DFT results

Within r2SCAN, Fe4 Mn1 N5 (I4/m, no. 87) is found to have a shear modulus of 103 GPa and a Young's modulus of 258 GPa. P1 V1 Zr1 (Pnma, no. 62) was studied in r2SCAN, where its highest phonon frequency equals 406 cm-1, its mean phonon frequency equals 258 cm-1, its Debye temperature of the mean phonon frequency equals 495 K, its widest phonon gap equals 34 cm-1, its zero point energy equals 48.0 meV/atom and its isochoric specific heat at 298 K equals 0.377 J/(g K). Within N12-SX, Cu1 P1 S3 (P4<sub>2</sub>/mnm, no. 136) (under an applied pressure of 2 GPa) is found to have a computed smallest direct gap of 2.453 eV. When Cu1 P1 S3 (P42/mnm) at ambient pressure is measured, the band gap is 2.2 eV (298 K, UV-vis diffuse reflectance). The (10-14) surface of BeB12C2 (R-3m) (ending in 3 B over 3 B and C) was studied in r2SCAN, where its work function equals 5.35 eV. Sr2CaPd4As3 (P-4m2) was studied in r2SCAN, where its field gradient Vzz (Sr) equals 2.57 ×10²¹ V/m², its field gradient's asymmetry (Sr) equals 0.22, its quadrupole coupling size (Sr) equals 18.9 MHz, its highest NQR line (Sr) equals 3.14 MHz, its field gradient Vzz (Ca) equals 3.52 ×10²¹ V/m² and its field gradient's asymmetry (Ca) equals 0.00. Within r2SCAN, Li<sub>2</sub>Si<sub>3</sub>O<sub>7</sub> (lithium trisilicate) (Pbcm, no. 57) is found to have an energy above hull of 1 meV/atom, a cohesive energy of 5.97 eV/atom and a density of 2.44 g/cm³. An Al-on-Be substitution (Al<sub>Be</sub>) in B2 Be1 Na2 O5 (C2/c, no. 15) (under the most favorable growth conditions for the defect) was studied in r²SCAN with HSE06 band edges, where its formation energy with Fermi level in mid gap equals -0.24 eV. Within r2SCAN, Al2 N1 Nb3 (P4<sub>1</sub>32, no. 213) is found to have a mean linear thermal expansion (1000 K) of 7.9 ppm/K and a mean linear thermal expansion (1300 K) of 8.0 ppm/K. Within PET-OMAD-S+D3(BJ) (machine-learned potential), MgZnS2 (Pmc21) (-2.4% uniaxial strain along [010]) is found to have a volume of 20.1 Å³/atom. Within r²SCAN+rVV10 with HSE06 band edges, Al on Ge's site in orthorhombic GeS2 (Fdd2) (site 8a at 0 0 0) is found to have an emission width at 300 K (electron capture at charge 0) of 0.49 eV. N on O's site in Ca2MgO3 (P-3m1) (site 2d at 1/3 2/3 0.85) was studied in HSE06 (remark: further charges may be stable), where its transition level below conduction band (+3/+2) equals 5.58 eV, its transition level above valence band (+2/0) equals 1.17 eV, its transition level below conduction band (+2/0) equals 4.56 eV, its transition level above valence band (0/-1) equals 2.44 eV and its transition level below conduction band (0/-1) equals 3.29 eV. Ag2 Pd5 Pt2 (P-1, no. 2) was studied in r2SCAN, where its elastic constant (C24) equals 0.3 GPa, its elastic constant (C25) equals -19.8 GPa, its elastic constant (C26) equals 0.7 GPa, its elastic constant (C34) equals -0.9 GPa, its elastic constant (C35) equals -2.5 GPa and its elastic constant (C36) equals 1.8 GPa. Within HSE06, Ni3 Sb4 Th3 (P-4m2, no. 115) is found to have a computed band gap of 0.00 eV. Within r²SCAN+rVV10 shifted to the HSE06 gap, C<sub>6</sub>H<sub>8</sub>N<sub>2</sub>O<sub>3</sub> (P-1, no. 2) is found to have a refractive index at long wavelengths of 1.70, an electronic permittivity of 2.88, a refractive index at 589 nm of 1.75, a birefringence at long wavelengths of 0.433, a birefringence at 589 nm of 0.521 and a Abbe number of 17. orthorhombic perovskite lanthanum manganite was studied in r2SCAN, where its mean spins with what they induce (Mn) equals 3.99 μB. Within r²SCAN+rVV10, a-Ge<sub>25</sub>Te<sub>40</sub>Se<sub>35</sub> (at.%) (remark: a learned potential made the glass) is found to have a harmonic heat capacity (500 K) of 0.253 J/(g K) and a harmonic heat capacity (600 K) of 0.255 J/(g K).